When scandium manganese platinum germanide (Sc3Mn2PtGe3) [Amm2] is calculated with DFT-r2SCAN, the mean atomic volume is 17 Å3/atom.
We ran rev-vdW-DF2 on AgCN [R3m] (ε_biax = +0.5% in the (11-20) plane) and found that its mean atomic volume is 19 Å3/atom.
When vanadium platinum arsenide (V12Pt3As) [Pmmm] is calculated with DFT-r2SCAN, the mean atomic volume is 14 Å3/atom.
When LaRhPdSnSb [P4/nmm] is calculated with DFT-r2SCAN, the mean atomic volume is 22 Å3/atom.
When the La-Pr-Pt compound LaPrPt10 [Immm] is calculated with DFT-r2SCAN, the mean atomic volume is 19 Å3/atom.
When mercury selenide (HgSe) [P42/mnm] is calculated with PET-OMat-S (machine-learned potential), the mean atomic volume is 33 Å3/atom. In experiments on HgSe (F-43m), the volume is 28.15 Å³/atom (diffraction).
When the Co-Ag-Sn compound Co2AgSn4 [R-3m] is calculated with PET-OMat-S (machine-learned potential), the mean atomic volume is 20 Å3/atom.
When Zr2InC MAX phase [P63/mmc] is calculated with revTPSS, the mean atomic volume is 18 Å3/atom.